Computed values

RhCa2H6 (space group Fm-3m, No. 225) by r²SCAN => resistivity at 300 K of a square wire 8 nm wide in r2SCAN 45.0 μΩ cm
Sb2As2P3I3, 2D form by PBE (remark: doubtful) => ionization energy 5.51 eV
AcGdLa2O6 (space group Pm, No. 6) by r²SCAN => density 7.69 g/cm³, energy above competing phases 24 meV/atom, cohesive energy 6.89 eV/atom
Cu2BiYS4 (space group Pm, No. 6) by r²SCAN => magnetic moment 0.00 μB per atom
Li2BC (space group P63/mmc, No. 194) by r²SCAN+rVV10 => theoretical band gap 0.00 eV
La2Yb2Sb3 (space group I213) by a learned potential, quasi-harmonic to first order, on a structure that the potential relaxed and DFT didn't => mean linear thermal expansion at 300 K by a learned potential 13.8 10⁻⁶/K, mean linear thermal expansion from 300 to 1000 K by a learned potential 14.0 10⁻⁶/K, mean Grüneisen parameter at 300 K by a learned potential 1.58, thermal pressure coefficient at 300 K by a learned potential 2.07 MPa/K, thermal expansion along a at 300 K by a learned potential 13.8 10⁻⁶/K, thermal expansion along b at 300 K by a learned potential 13.8 10⁻⁶/K
AlGaInN3 (space group P3m1, No. 156), -0.8% biaxial strain in the (0001) plane by LDA => theoretical band gap 0.85 eV
BeSrSi (space group P63/mmc, No. 194) by r²SCAN => phonon-limited resistivity at 300 K 44.8 μΩ cm
MgGeN2 (magnesium germanium nitride) (space group R3m, No. 160), -0.75% biaxial strain in the (0001) plane by r²SCAN+rVV10 => theoretical smallest direct gap 0.677 eV; vs expt.: MgGeN2 (Pna21): band gap 4.28 eV (film, optical transmittance)
SnMg2GeN4 (space group Pc, No. 7) by PET-OMat-S (machine-learned potential) => bulk modulus 128 GPa
NiAs-type magnesium monosulfide by PET-OMat-S (machine-learned potential) => volume 18.0 Å³ per atom; vs expt.: MgS (Fm-3m): volume 17.61 Å³/atom (diffraction)
Li3NaO (space group R3m, No. 160) by phonons alone in r²SCAN, at 300 K => mean free path of electrons at 300 K in r2SCAN 17.1 nm
ordered Cd0.5Zn0.5Se (space group P3m1, No. 156) by HSE06 => theoretical band gap 1.65 eV; vs expt.: Cd0.5Zn0.5Se (alloy, F-43m): band gap 2.1 eV (experimental value quoted from Adachi's 2009 compilation)
SnSi3 (space group P-4m2) by PBEsol => density 3.627 g/cm³, mean distance to the nearest neighbour 2.432 Å, lattice constant a 4.024 Å, lattice constant c 5.738 Å, mean distance from the Sn site to its 4 nearest neighbours 2.556 Å
TlCsO2 (space group I4/mcm, No. 140) by r²SCAN => density 6.54 g/cm³
YRh2 (space group Fd-3m) by PET-OMAD-S (machine-learned potential) => shear modulus (Hill average) 68.41 GPa, Young's modulus (Hill average) 179.9 GPa, elastic constant C11 231.8 GPa, elastic constant C12 127.5 GPa, elastic constant C44 82.01 GPa, Poisson's ratio (Hill average) 0.315